According to r²SCAN+U, MgV2O4 in I41/a has a gap slope with pressure of -7.4 meV/GPa, a calculated gap slope with log volume of 1.31 eV, a calculated least direct gap slope with log volume of 1.74 eV, a log moment slope with log volume of 0.25 and a hydrostatic bulk modulus of 177 GPa.

According to r²SCAN, ZnTe6O13 in R-3 has a gap slope with pressure of 22.3 meV/GPa, a calculated gap slope with log volume of -1.08 eV, a calculated least direct gap slope with log volume of 0.13 eV and a hydrostatic bulk modulus of 48.4 GPa.

At the r²SCAN+rVV10 level, CaSr3S4 in P4/mmm shows a gap slope with pressure of -38.5 meV/GPa, a calculated gap slope with log volume of 2.16 eV, a calculated least direct gap slope with log volume of 2.16 eV and a hydrostatic bulk modulus of 56.1 GPa.

According to r²SCAN, Mg3LaP3 in P6_3/mmc has a gap slope with pressure of -31.9 meV/GPa, a calculated gap slope with log volume of 2.05 eV, a calculated least direct gap slope with log volume of 1.92 eV and a hydrostatic bulk modulus of 64.2 GPa.

At the r²SCAN level, ScCu3Te3 in R-3 shows a gap slope with pressure of -62.3 meV/GPa, a calculated gap slope with log volume of 3.22 eV, a calculated least direct gap slope with log volume of 2.65 eV and a hydrostatic bulk modulus of 51.7 GPa.

According to r²SCAN+rVV10, BaSeS in Cccm has a gap slope with pressure of 20.2 meV/GPa, a calculated gap slope with log volume of -0.90 eV, a calculated least direct gap slope with log volume of -1.37 eV and a hydrostatic bulk modulus of 44.5 GPa.

According to r²SCAN, PrSbO4 in P2_1/c (remark: 4f levels left out) has a gap slope with pressure of 36.8 meV/GPa, a calculated gap slope with log volume of -5.56 eV, a calculated least direct gap slope with log volume of -5.23 eV and a hydrostatic bulk modulus of 151 GPa.

At the r²SCAN level, Rh2GaBiS6 in P2_1/m shows a gap slope with pressure of 0.6 meV/GPa, a calculated gap slope with log volume of -0.03 eV, a calculated least direct gap slope with log volume of -1.95 eV and a hydrostatic bulk modulus of 56.1 GPa.

According to r²SCAN, lanthanum dioxide carbonate (La2O2(CO3)) in Ama2 has a gap slope with pressure of 11.3 meV/GPa, a calculated gap slope with log volume of -1.27 eV, a calculated least direct gap slope with log volume of -1.28 eV and a hydrostatic bulk modulus of 113 GPa.

According to r²SCAN, AlIn3P4 in P-43m has a gap slope with pressure of 89.7 meV/GPa, a calculated gap slope with log volume of -6.61 eV, a calculated least direct gap slope with log volume of -6.61 eV and a hydrostatic bulk modulus of 73.7 GPa.

At the r²SCAN level, trizinc tellurate (Zn3TeO6) in R3 shows a gap slope with pressure of 34.3 meV/GPa, a calculated gap slope with log volume of -5.75 eV, a calculated least direct gap slope with log volume of -5.93 eV and a hydrostatic bulk modulus of 168 GPa.

At the r²SCAN level, CuZnTi(PO4)3 in R3c shows a gap slope with pressure of 28.6 meV/GPa, a calculated gap slope with log volume of -4.13 eV, a calculated least direct gap slope with log volume of -4.22 eV, a log moment slope with log volume of -0.12 and a hydrostatic bulk modulus of 144 GPa.

According to r²SCAN, suolunite (Ca2Si2O5(OH)2·H2O) has a gap slope with pressure of 98.4 meV/GPa, a calculated gap slope with log volume of -6.31 eV, a calculated least direct gap slope with log volume of -6.31 eV and a hydrostatic bulk modulus of 64.1 GPa.

At the r²SCAN+rVV10 level, CH3N5OZn in Pbcm shows a gap slope with pressure of -82.3 meV/GPa, a calculated gap slope with log volume of 3.09 eV, a calculated least direct gap slope with log volume of 3.09 eV and a hydrostatic bulk modulus of 37.6 GPa.

According to r²SCAN+rVV10, gallium monosulfide (GaS) in C2/m has a gap slope with pressure of -100 meV/GPa, a calculated gap slope with log volume of 2.30 eV, a calculated least direct gap slope with log volume of 2.03 eV and a hydrostatic bulk modulus of 22.9 GPa. Experimentally, GaS (P63/mmc) has a bulk modulus of 37 GPa.

According to r²SCAN+rVV10, ThSrP2S8 in P4_2/mbc has a gap slope with pressure of 14.0 meV/GPa, a calculated gap slope with log volume of -0.47 eV, a calculated least direct gap slope with log volume of -0.61 eV and a hydrostatic bulk modulus of 33.5 GPa.

At the r²SCAN+U+rVV10 level, chromium(V) fluoride (CrF5) in Pbcm shows a gap slope with pressure of -15.6 meV/GPa, a calculated gap slope with log volume of 0.26 eV, a calculated least direct gap slope with log volume of 0.25 eV, a log moment slope with log volume of 0.03 and a hydrostatic bulk modulus of 16.5 GPa.

According to r²SCAN+U, NaFe3S2O14H6 in C2 has a gap slope with pressure of -20.4 meV/GPa, a calculated gap slope with log volume of 1.14 eV, a calculated least direct gap slope with log volume of 1.15 eV, a log moment slope with log volume of 0.03 and a hydrostatic bulk modulus of 55.6 GPa.

At the r²SCAN+U level, cubic IrNiSr2O6 shows a gap slope with pressure of 0.5 meV/GPa, a calculated gap slope with log volume of -0.08 eV, a calculated least direct gap slope with log volume of 0.34 eV, a log moment slope with log volume of 0.07 and a hydrostatic bulk modulus of 154 GPa.

At the r²SCAN level, Ruddlesden-Popper distrontium stannate in I4/mmm shows a gap slope with pressure of 73.3 meV/GPa, a calculated gap slope with log volume of -9.23 eV, a calculated least direct gap slope with log volume of -9.20 eV and a hydrostatic bulk modulus of 126 GPa. Experiment gives it a bulk modulus of 122 GPa (powder, synchrotron XRD in a diamond anvil cell).

According to r²SCAN, Ag3Ge5P6 in I-43m has a gap slope with pressure of -17.6 meV/GPa, a calculated gap slope with log volume of 1.30 eV, a calculated least direct gap slope with log volume of 1.57 eV and a hydrostatic bulk modulus of 73.5 GPa.

At the r²SCAN level, MgBa3Ge2 in Ibam shows a gap slope with pressure of -62.4 meV/GPa, a calculated gap slope with log volume of 1.58 eV, a calculated least direct gap slope with log volume of 1.58 eV and a hydrostatic bulk modulus of 25.4 GPa.

According to r²SCAN+rVV10, diantimony triselenide (Sb2Se3) in P2_1/c has a gap slope with pressure of -272 meV/GPa, a calculated gap slope with log volume of 4.50 eV, a calculated least direct gap slope with log volume of 4.58 eV and a hydrostatic bulk modulus of 16.5 GPa. In the lab, Sb2Se3 (Pnma) shows a pressure slope of the gap of -140 meV/GPa and a bulk modulus of 32.7 GPa (powder, pressure-volume equation of state).

At the r²SCAN level, KNbO8P2 in P2_1/c shows a gap slope with pressure of 49.2 meV/GPa, a calculated gap slope with log volume of -1.51 eV, a calculated least direct gap slope with log volume of -1.84 eV and a hydrostatic bulk modulus of 30.7 GPa.